Simulation summary

GGA-PBEsol run on CoPtNi2Al4 (I4mm) (remark: without LO-TO splitting) finished: maximum zone-center phonon frequency (no LO-TO splitting) = 365 cm-1
HSE06 hybrid DFT run on SnO2 (Pbca), +1.5% (001) biaxial strain, out-of-plane dimension fixed (remark: without LO-TO splitting) finished: maximum zone-center phonon frequency (no LO-TO splitting) = 716 cm-1 [measured: unstrained SnO2 (rutile, P42/mnm): highest zone-centre phonon = 776 cm⁻¹ (B2g Raman)]
r2SCAN meta-GGA run on PbFCl-type PrOCl (remark: without LO-TO splitting) finished: maximum zone-center phonon frequency (no LO-TO splitting) = 479 cm-1
HSE06 hybrid DFT run on Ta3Cr5 (P4/mmm) (remark: without LO-TO splitting) finished: maximum zone-center phonon frequency (no LO-TO splitting) = 377 cm-1
MACE-MPA-0 (machine-learned potential) run on Pb3MgHg2Te6 (Cmmm) (remark: without LO-TO splitting) finished: maximum zone-center phonon frequency (no LO-TO splitting) = 199 cm-1
rVV10 run on C8H6I4 (P-1) (remark: without LO-TO splitting) finished: maximum zone-center phonon frequency (no LO-TO splitting) = 3094 cm-1
HSE12 run on La2NiO2 (I4/mmm), in the unit cell of La2NiN2 (remark: without LO-TO splitting) finished: maximum zone-center phonon frequency (no LO-TO splitting) = 541 cm-1
rev-vdW-DF2 run on wurtzite InN (remark: without LO-TO splitting) finished: maximum zone-center phonon frequency (no LO-TO splitting) = 550 cm-1 [measured: InN (F-43m): highest zone-centre phonon = 457 cm⁻¹ (film, Raman scattering)]
r2SCAN meta-GGA run on RbMg2BO3Br2 (R32) (remark: without LO-TO splitting) finished: maximum zone-center phonon frequency (no LO-TO splitting) = 1263 cm-1
r2SCAN meta-GGA run on SnNb2F11 (Ibam) (remark: has imaginary modes; without LO-TO splitting) finished: maximum zone-center phonon frequency (no LO-TO splitting) = 621 cm-1
GGA-PBEsol run on HfVCN (P-6m2) (remark: without LO-TO splitting) finished: maximum zone-center phonon frequency (no LO-TO splitting) = 720 cm-1
DFT-LDA run on Se2Br (C2/m) (remark: without LO-TO splitting) finished: maximum zone-center phonon frequency (no LO-TO splitting) = 261 cm-1